AuNiSn4 (space group P4/mmm, no. 123)
functional: GGA-PBEsol
average volume per atom: 22.3 Å³ per atom

KSrPuO4 (space group Cm, no. 8)
functional: r²SCAN
average volume per atom: 17.0 Å³ per atom

samarium oxybromide (space group P4/nmm, no. 129)
functional: r²SCAN+rVV10
average volume per atom: 20.5 Å³ per atom
experiment: volume = 20.50 Å³/atom (diffraction)

(Gd0.125Y0.875)2WO6 (space group P212121, no. 19), random solid solution
functional: r²SCAN
average volume per atom: 13.1 Å³ per atom